Task: estimate the DFT-PBEsol result for WTa₂Si₆ (C222).
Answer: cell volume per atom 14.0 Å³ per atom

Task: estimate the DFT-r2SCAN result for Mg8AuZn2 (C2/m).
Answer: cell volume per atom 19.8 Å³ per atom

Measurements on Pu (P21/m) find a volume of 20.03 Å³/atom (diffraction).
Q: What does DFT-r2SCAN give for Pu (P63/mmc)?
A: The cell volume per atom is 25.4 Å³ per atom.

Task: estimate the DFT-r2SCAN result for Sc2AgAu2Zn3 (P-4m2).
Answer: cell volume per atom 16.9 Å³ per atom

Q: What does AM05 give for TlNa₂PO₄ (I-42m)?
A: The cell volume per atom is 14.8 Å³ per atom.

Q: What does HISS give for InAgSeS (Pm)?
A: The cell volume per atom is 26.5 Å³ per atom.

Measurements on unstrained TaN (P-62m) find a volume of 11.34 Å³/atom (diffraction).
Q: What does DFT-r2SCAN give for TaN (P-62m) (+3% uniaxial strain along [1-100])?
A: The cell volume per atom is 11.6 Å³ per atom.

Task: estimate the DFT-r2SCAN result for AlCa₂Si (P2₁/m).
Answer: cell volume per atom 26.1 Å³ per atom

Q: What does PET-OMAD-S (machine-learned potential) give for Ag4Al (Immm)?
A: The cell volume per atom is 16.3 Å³ per atom.

Q: What does r2SCAN+U+rVV10 give for VRa₂Cl₆ (P2₁/c)?
A: The cell volume per atom is 26.4 Å³ per atom.

Task: estimate the r2SCAN+rVV10 result for ScRbTe₂ (P6₃/mmc).
Answer: cell volume per atom 33.6 Å³ per atom

Q: What does DFT-r2SCAN give for Ti3Sn7O20 (Cmmm)?
A: The cell volume per atom is 11.6 Å³ per atom.

Experimentally, PuSi (Pnma) has a volume of 21.85 Å³/atom (diffraction).
Task: estimate the DFT-HSE06 result for PuSi (Pnma).
Answer: cell volume per atom 22.6 Å³ per atom

Task: estimate the r2SCAN+U result for Li2Mn3GeO8 (C2/m).
Answer: cell volume per atom 10.1 Å³ per atom

Q: What does DFT-r2SCAN give for Mn₄TaHf₃ (P4/mmm)?
A: The cell volume per atom is 16.3 Å³ per atom.

Q: What does DFT-r2SCAN give for K2LiMnH6 (Fm-3m)?
A: The cell volume per atom is 12.3 Å³ per atom.

Q: What does DFT-r2SCAN give for Ti₂ZrTe (Cmcm)?
A: The cell volume per atom is 19.9 Å³ per atom.

Q: What does DFT-r2SCAN give for V6RuIr5 (Cmmm)?
A: The cell volume per atom is 13.7 Å³ per atom.

Task: estimate the r2SCAN+D4 result for Zn₂CdBe₂S₅ (R3m) (+2% (11-20) biaxial strain).
Answer: cell volume per atom 18.8 Å³ per atom

Task: estimate the PET-OMAD-S (machine-learned potential) result for YInP2O8 (I-4m2).
Answer: cell volume per atom 11.5 Å³ per atom

Task: estimate the DFT-r2SCAN result for Mg6Sn2N (Fm-3m).
Answer: cell volume per atom 19.1 Å³ per atom

Task: estimate the DFT-r2SCAN result for PtBa₂SiO₆ (P2₁2₁2₁).
Answer: cell volume per atom 15.0 Å³ per atom

Task: estimate the r2SCAN+rVV10 result for NaCl-type BaPo.
Answer: cell volume per atom 45.6 Å³ per atom

Task: estimate the DFT-PBEsol result for GaAl₂Co₂Si (Imma).
Answer: cell volume per atom 13.4 Å³ per atom

Task: estimate the DFT-PBEsol result for Pd8Ga6SnGe (R3) (-0.5% biaxial strain in the (0001) plane).
Answer: cell volume per atom 15.0 Å³ per atom

Measurements on SnCa3O (Pm-3m) at ambient pressure find a volume of 22.59 Å³/atom (diffraction).
Task: estimate the DFT-r2SCAN result for antiperovskite SnCa₃O (pressure: 0.5 GPa).
Answer: cell volume per atom 22.3 Å³ per atom

Task: estimate the DFT-r2SCAN result for La2PtCuAu (P21/m).
Answer: cell volume per atom 23.8 Å³ per atom

Task: estimate the DFT-PBEsol result for ordered In₀.₆Al₀.₄P (I-4m2) (+2% (001) biaxial strain).
Answer: cell volume per atom 23.7 Å³ per atom

Task: estimate the DFT-HSE06 result for PdCuO2 (R-3m).
Answer: cell volume per atom 11.1 Å³ per atom

Q: What does DFT-r2SCAN give for RuBiO₄ (P2/c)?
A: The cell volume per atom is 12.8 Å³ per atom.

Task: estimate the PBE0 result for ordered In₀.₅Ga₀.₅S₀.₅Te₀.₅ (Ima2).
Answer: cell volume per atom 28.2 Å³ per atom

Task: estimate the PET-OMAD-S (machine-learned potential) result for InAl2P3 (Imm2) (at 3 GPa).
Answer: cell volume per atom 21.2 Å³ per atom